Calculations on Tutton salt Rb2Mn(SO4)2·6H2O with r2SCAN+U yield a theoretical electronic band gap of 4.2 eV. With HSE06, we obtain for HgSnS2 (#166) a theoretical electronic band gap of 0.0 eV. Calculations on CoMnP4O12 (#15) with r2SCAN+U yield a shortest P–O bond length of 1.47 Å, a shortest Co–O bond length of 2.04 Å and a shortest Mn–O bond length of 2.08 Å. Calculations on the (010) YPtAl2 surface (#63) (outermost layer Y, subsurface 2 Al) with r2SCAN yield an electron work function of 2.9 eV. Calculations on UO (Fm-3m) with PBE yield a formation energy per atom of -2.2 eV/atom. With r2SCAN+rVV10, we obtain for Ba2Zn2SiPb (#187) an average volume per atom of 30 Å³/atom. With revTPSS, we obtain for Ir2Zn11 (I-43m) a ρ of 10.23 g/cm³ and a Fermi-level density of states of 0.32 per eV per atom. As measured, AlN (F-43m) has a smallest direct gap of 5.93 eV (film, spectroscopic ellipsometry). Calculations on AlN (#194) with HSE06 yield a theoretical min. direct gap of 6.707 eV.